Task: estimate the r2SCANh result for zircon-type scandium vanadate (space group I4_1/amd).
Answer: volume 12 Å³/atom
Experimentally, it has a volume of 11.72 Å³/atom (diffraction).

Q: What does r2SCAN give for Rb5AuO2Se (space group P4/mmm)?
A: The mean electron effective mass is 0.94 m_e.

Q: What does r2SCAN+rVV10 give for ikaite (CaCO3·6H2O)?
A: The gap slope with pressure is 173 meV/GPa, the calculated gap slope with log volume is -6.55 eV, the calculated least direct gap slope with log volume is -6.69 eV and the hydrostatic bulk modulus is 37.8 GPa.

Q: What does r2SCAN give for Sc2AgAl (space group P4/mmm)?
A: The states at the Fermi level is 0.57 per eV per atom.

Q: What does HSE06 give for BaRh2Ga (space group R-3m)?
A: The lowest optical phonon at the zone centre (negative if imaginary) is 38.31 cm⁻¹.

Q: What does r2SCAN+rVV10 give for KTlZn2Cl8 (space group C2/m)?
A: The nearest neighbours (Zn–Cl) is 2.17 Å, the nearest neighbours (Tl–Cl) is 2.58 Å and the nearest neighbours (K–Cl) is 3.17 Å.

Q: What does G₀W₀@r2SCAN (with r2SCAN's spin-orbit coupling added) give for ZnGaSbTe (space group R3m)?
A: The calculated least direct gap by G0W0 with spin-orbit coupling is 1.22 eV and the calculated excess of the least direct gap over the band gap by G0W0 with spin-orbit coupling is 0.00 eV.

Q: What does AM05 give for Fe2CoPdNi4 (space group P4/mmm) (1 + 1 superlattice)?
A: The net magnetic moment is 1.3 μB/atom.

Q: What does the Bethe-Salpeter equation (on r2SCAN's bands) give for Na3NdBr6 (space group R-3) (gap: G0W0)?
A: The binding energy of the lowest singlet exciton by the Bethe-Salpeter equation is 1.707 eV, the height of the first bright exciton above the lowest singlet is 173 meV, the separation of the lowest singlet from the first that isn't dark is 65 meV, the total oscillator strength of the first bright exciton is 0.36 per nm³, the best-polarised oscillator strength of the first bright exciton is 1.1 per nm³ and the height of the lowest singlet exciton above the lowest triplet is 154.3 meV.

Task: estimate the r2SCAN result for LaVN2 (space group C2).
Answer: shear modulus 60.4 GPa, Young's modulus 158 GPa, Poisson ratio 0.31, density 6.01 g/cm³, hydrostatic bulk modulus 135 GPa and universal anisotropy index 0.16

Q: What does r2SCAN give for RuCuAl2 (space group Cmme) (remark: elastically unstable)?
A: The elastic constant (C11) is 368 GPa, the elastic constant (C12) is 101 GPa, the elastic constant (C13) is 82.0 GPa, the elastic constant (C22) is 321 GPa, the elastic constant (C23) is 102 GPa and the elastic constant (C33) is 341 GPa.

Task: estimate the r2SCAN result for CaCu (space group P2_1/m).
Answer: elastic constant (C44) 22.9 GPa, elastic constant (C55) 19.8 GPa, elastic constant (C66) 25.3 GPa, elastic constant (C15) -1.3 GPa, elastic constant (C25) 0.0 GPa and elastic constant (C35) 1.3 GPa

Task: estimate the r2SCAN+rVV10 with HSE06 band edges result for Pm-3m RuAl(100) on Fm-3m MgO(100) (remark: this method failed a lab check: a barrier's change between two metals on one substrate).
Answer: electron barrier 3.16 eV and hole barrier 3.54 eV

Q: What does r2SCAN+rVV10 with HSE06 band edges give for the hexagonal SrIn2P2(10-10)/tetragonal BaTiO3(210) interface?
A: The valence offset (film less substrate) is 3.46 eV and the conduction offset (film less substrate) is 1.18 eV.

Task: estimate the r2SCAN+rVV10 result for amorphous In-Zn-Zr-O (cation ratio In:Zn:Zr = 79:11:10) (remark: a learned potential made the glass; this method failed its lab check; its conductivities tend to be low).
Answer: Allen-Feldman thermal conductivity at 300 K 0.818 W/(m K) and thermal diffusivity at 300 K 0.328 mm²/s

Task: estimate the SevenNet-l3i5+D3(BJ) (machine-learned potential) result for Mg3CdO4 (space group P3m1).
Answer: volume 13 Å³/atom